Task: estimate the HSE06 hybrid DFT result for BaLaS2F [P4/nmm] (-1% biaxial strain in the (100) plane) (remark: without LO-TO splitting).
Answer: top zone-centre optical mode 380 cm⁻¹

Q: What does r2SCAN meta-GGA give for MgRh2Cu [P4/mmm, tetragonal]?
A: The Vzz(Mg) is -0.24 ×10²¹ V/m², the (Vxx − Vyy)/Vzz at the Mg site is 0.00, the Mg NQCC (absolute value) is 1.18 MHz, the max. NQR freq. (Mg) is 0.353 MHz, the Vzz(Rh) is 1.63 ×10²¹ V/m² and the (Vxx − Vyy)/Vzz at the Rh site is 0.88.

Task: estimate the r2SCAN meta-GGA result for the (100) surface of ScFeC2 [P4/nmm] (ending in ScFeC2 over ScFeC2).
Answer: azimuthally averaged tensile surface stress 1.7 N/m

Task: estimate the r2SCAN meta-GGA result for K2Pt(NO2)4Cl2 [P21/c, monoclinic].
Answer: distance to the convex hull 29 meV/atom, cohesive energy (E_coh) 3.81 eV atom⁻¹, ρ 3.06 g/cm3 and ΔEf with SOC -0.761 eV atom⁻¹

Q: What does r2SCAN meta-GGA give for BaAg3 [Pmmn]?
A: The Vzz(Ba) is -6.16 ×10²¹ V/m², the (Vxx − Vyy)/Vzz at the Ba site is 0.51, the Ba NQCC (absolute value) is 35.1 MHz and the max. NQR freq. (Ba) is 18.3 MHz.

Task: estimate the HSE06 hybrid DFT result for MgIrRuMnC [Pmmm, orthorhombic] (remark: not the ground state).
Answer: bulk modulus B 191 GPa

Task: estimate the r2SCAN meta-GGA result for Cu 2p core electrons in BaCu3InS4 [Ama2, orthorhombic] (reference: copper, in space group 225).
Answer: core-level-to-VBM binding energy difference 932.54 eV, XPS binding energy shift -0.16 eV, initial-state CLS -1.29 eV and final-state contribution to the core-level shift 1.13 eV

In the lab, Tc (P63/mmc) shows a volume of 14.30 Å³/atom (diffraction).
Task: estimate the vdW-DF2 result for hcp Tc.
Answer: average volume per atom 15.5 Å^3/atom

Q: What does r²SCAN+U give for Ca2MnF6 [P42/mnm, tetragonal]?
A: The G-modulus is 25.5 GPa, the modulus of elasticity in tension is 69.1 GPa, the Poisson's ratio (μ) is 0.35, the ρ is 3.08 g/cm3, the bulk modulus B is 77.6 GPa and the Ranganathan–Ostoja-Starzewski anisotropy index is 3.7.

Q: What does r²SCAN+rVV10 give for Au2SCl2 [P-1, triclinic]?
A: The dNN(Au–S) is 2.32 Å and the dNN(Au–Cl) is 2.35 Å.

Q: What does r2SCAN meta-GGA give for delafossite CuGaO2 [R-3m]?
A: The average phonon frequency of the Cu atoms is 166 cm⁻¹, the average phonon frequency of the Ga atoms is 239 cm⁻¹ and the average phonon frequency of the O atoms is 498 cm⁻¹.

Q: What does PET-OMat-S+D3(BJ) (machine-learned potential) give for MgZnGeS4 [I-4, tetragonal] (+2.4% axial strain in the [110] direction)?
A: The strain energy Es is 2.338 meV/atom and the longitudinal stress in uniaxial tension (+) or compression (−) is 1.472 GPa.

Task: estimate the r2SCAN meta-GGA result for Ca2Pd5Si3 [Ibam, orthorhombic].
Answer: palladium 4d occupation number per atom 9.4, Pd 4d-band center vs. EF (occupied states) -3.74 eV, silicon 3p occupation number per atom 3.0 and Si 3p-band center vs. EF (occupied states) -3.56 eV

Q: What does r2SCAN meta-GGA give for Cu2MgSiSeS3 [Cm, monoclinic]?
A: The net magnetization is 0.00 μB per atom.

Task: estimate the r²SCAN+rVV10 result for CsInP [C2/m, monoclinic].
Answer: average net Bader charge per Cs atom 0.71 e, average net Bader charge per In atom 0.52 e and average net Bader charge per P atom -1.23 e

Q: What does r2SCAN meta-GGA give for Sc3As2S [Immm, orthorhombic]?
A: The average volume per atom is 19.6 Å^3/atom.